Compound  Space group  Method  Remark  Result  experiment
CsCl-type CsBr  Pm-3m  PBEsol  -  average linear CTE at room temperature 49.94 10⁻⁶/K; macroscopic Grüneisen parameter at room temperature 2.220; C_p at room temperature 54.46 J/(mol K); S_298.15 114.20 J/(mol K)  linear thermal expansion coefficient = 47 10⁻⁶/K (cubic, 273 K), Grüneisen parameter = 2 (CsCl structure, high-temperature limit), heat capacity = 52.9 J/(mol K) (298 K), standard entropy = 113 J/(mol K) (298 K)
ordered Si0.75Ge0.25C  No. 215  PBEsol  -  average linear CTE at room temperature 2.599 10⁻⁶/K; macroscopic Grüneisen parameter at room temperature 0.746; C_p at room temperature 28.76 J/(mol K); S_298.15 19.932 J/(mol K)  -
chalcopyrite MgSiP2  I-42d  r2SCAN  -  average linear CTE at room temperature 3.170 10⁻⁶/K; macroscopic Grüneisen parameter at room temperature 0.455; C_p at room temperature 82.80 J/(mol K); S_298.15 86.80 J/(mol K)  -
B2AsP  P-4m2  r2SCAN  -  average linear CTE at room temperature 3.512 10⁻⁶/K; macroscopic Grüneisen parameter at room temperature 0.794; C_p at room temperature 63.32 J/(mol K); S_298.15 49.44 J/(mol K)  -
α-alane (AlH3)  -  PBEsol  -  average linear CTE at room temperature 8.648 10⁻⁶/K; basal-plane linear expansion coefficient α_⊥ at room temperature 11.09 10⁻⁶/K; CTE ∥ c at room temperature 3.772 10⁻⁶/K; macroscopic Grüneisen parameter at room temperature 0.457; C_p at room temperature 40.08 J/(mol K); S_298.15 30.908 J/(mol K)  heat capacity = 9.61 cal/(mol K) (hexagonal, 298.15 K, calorimetry), standard entropy = 30 J/(mol K) (single crystal, 298 K)
ordered Mg0.5Zn0.5GeO3  No. 146  PET-OMAD-S (machine-learned potential)  -  average linear CTE at room temperature 7.494 10⁻⁶/K; macroscopic Grüneisen parameter at room temperature 1.245; C_p at room temperature 92.75 J/(mol K); S_298.15 81.10 J/(mol K)  -
rock-salt YS  -  LDA  -  average linear CTE at room temperature 10.30 10⁻⁶/K; macroscopic Grüneisen parameter at room temperature 1.796; C_p at room temperature 46.60 J/(mol K); S_298.15 57.60 J/(mol K)  -
CaMg7  No. 187  PBEsol  -  average linear CTE at room temperature 24.03 10⁻⁶/K; macroscopic Grüneisen parameter at room temperature 1.479; C_p at room temperature 198.40 J/(mol K); S_298.15 272.16 J/(mol K)  -
WC-type MoN  P-6m2  PBEsol  -  average linear CTE at room temperature 6.746 10⁻⁶/K; macroscopic Grüneisen parameter at room temperature 2.243; C_p at room temperature 41.10 J/(mol K); S_298.15 37.96 J/(mol K)  -
rock-salt PbTe  Fm-3m  PET-OMAD-S (machine-learned potential)  -  average linear CTE at room temperature 25.31 10⁻⁶/K; macroscopic Grüneisen parameter at room temperature 2.518; C_p at room temperature 52.22 J/(mol K); S_298.15 110.98 J/(mol K)  linear thermal expansion coefficient = 19.8 10⁻⁶/K (cubic, 300 K), Grüneisen parameter = 2 (approximate value), heat capacity = 50.6 J/(mol K) (cubic, 298 K), standard entropy = 110 J/(mol K) (298 K)
CuScO2  No. 12  PBEsol  doubtful: it relaxed to a cell whose proportions differ from the given one's by over 8%  average linear CTE at room temperature 2.104 10⁻⁶/K; macroscopic Grüneisen parameter at room temperature 0.342; C_p at room temperature 78.80 J/(mol K); S_298.15 89.68 J/(mol K)  -
B2 ScIr  Pm-3m  PBEsol  -  average linear CTE at room temperature 7.473 10⁻⁶/K; macroscopic Grüneisen parameter at room temperature 1.745; C_p at room temperature 46.90 J/(mol K); S_298.15 63.36 J/(mol K)  -
Nb6IrRh  No. 200  PET-OMAD-S (machine-learned potential)  -  average linear CTE at room temperature 6.880 10⁻⁶/K; macroscopic Grüneisen parameter at room temperature 1.685; C_p at room temperature 193.60 J/(mol K); S_298.15 288.56 J/(mol K)  -
A15 Nb3Sb  -  PBEsol  -  average linear CTE at room temperature 6.892 10⁻⁶/K; macroscopic Grüneisen parameter at room temperature 1.764; C_p at room temperature 96.52 J/(mol K); S_298.15 126.44 J/(mol K)  Nb0.75Sb0.25 (alloy, Pm-3n): heat capacity = 24.45 J/(mol K) (300 K, heat-pulse calorimetry)
GaP  Cmc21  PBEsol  -  average linear CTE at room temperature 4.371 10⁻⁶/K; macroscopic Grüneisen parameter at room temperature 0.620; C_p at room temperature 43.76 J/(mol K); S_298.15 53.04 J/(mol K)  GaP (F-43m): Grüneisen parameter = 0.76 (high-temperature value, thermal expansion), heat capacity = 43.8 J/(mol K) (298 K); GaP (cubic, F-43m): standard entropy = 52.3 J/(mol K) (298 K); GaP (zincblende, F-43m): linear thermal expansion coefficient = 5.3 10⁻⁶/K (300 K)
L12 TiAl3  Pm-3m  PET-OMAD-S (machine-learned potential)  -  average linear CTE at room temperature 10.63 10⁻⁶/K; macroscopic Grüneisen parameter at room temperature 1.302; C_p at room temperature 89.88 J/(mol K); S_298.15 95.16 J/(mol K)  TiAl3 (I4/mmm): linear thermal expansion coefficient = 13.5 10⁻⁶/K; TiAl3 (γ, I4/mmm): standard entropy = 94.6 J/(mol K) (298 K); TiAl3 (I4/mmm): heat capacity = 98.38 J/(mol K) (298 K)
Nb6RhPt  No. 200  r2SCAN  -  average linear CTE at room temperature 6.029 10⁻⁶/K; macroscopic Grüneisen parameter at room temperature 1.655; C_p at room temperature 196.56 J/(mol K); S_298.15 276.56 J/(mol K)  -
PdIn  No. 166  r2SCAN  -  average linear CTE at room temperature 19.08 10⁻⁶/K; macroscopic Grüneisen parameter at room temperature 3.294; C_p at room temperature 51.94 J/(mol K); S_298.15 90.40 J/(mol K)  -
cubic perovskite BaNbO3  Pm-3m  r2SCAN  -  average linear CTE at room temperature 6.905 10⁻⁶/K; macroscopic Grüneisen parameter at room temperature 1.554; C_p at room temperature 103.50 J/(mol K); S_298.15 109.25 J/(mol K)  -
TiPtSi  No. 216  PBEsol  -  average linear CTE at room temperature 6.320 10⁻⁶/K; macroscopic Grüneisen parameter at room temperature 1.543; C_p at room temperature 67.14 J/(mol K); S_298.15 78.27 J/(mol K)  -
ordered TaAs0.5P1.5  No. 1  r2SCAN  -  average linear CTE at room temperature 5.691 10⁻⁶/K; macroscopic Grüneisen parameter at room temperature 1.257; C_p at room temperature 66.42 J/(mol K); S_298.15 73.65 J/(mol K)  -
CaWO4  I41/a  r2SCAN  -  average linear CTE at room temperature 10.59 10⁻⁶/K; macroscopic Grüneisen parameter at room temperature 1.132; C_p at room temperature 113.58 J/(mol K); S_298.15 124.74 J/(mol K)  linear thermal expansion coefficient = 14.1 10⁻⁶/K (scheelite, polycrystal, 298 to 1123 K, dilatometry), Grüneisen parameter = 1.177 (tetragonal, 293 K, Hill average of single-crystal elastic constants), heat capacity = 27.9 cal/(mol K) (single crystal, 292 to 322 K, constant value given for the temperature range), standard entropy = 126 J/(mol K) (tetragonal)
GaAs  No. 36  PBEsol  -  average linear CTE at room temperature 5.440 10⁻⁶/K; macroscopic Grüneisen parameter at room temperature 0.663; C_p at room temperature 46.66 J/(mol K); S_298.15 66.68 J/(mol K)  GaAs (F-43m): Grüneisen parameter = 0.75 (high-temperature value, thermal expansion), standard entropy = 64 J/(mol K); GaAs (cubic, F-43m): linear thermal expansion coefficient = 5.9 10⁻⁶/K; GaAs (zincblende, F-43m): heat capacity = 50.6 J/(mol K) (300 K)
zinc-blende SnC  -  r2SCAN  -  average linear CTE at room temperature 4.097 10⁻⁶/K; macroscopic Grüneisen parameter at room temperature 0.889; C_p at room temperature 36.78 J/(mol K); S_298.15 39.56 J/(mol K)  -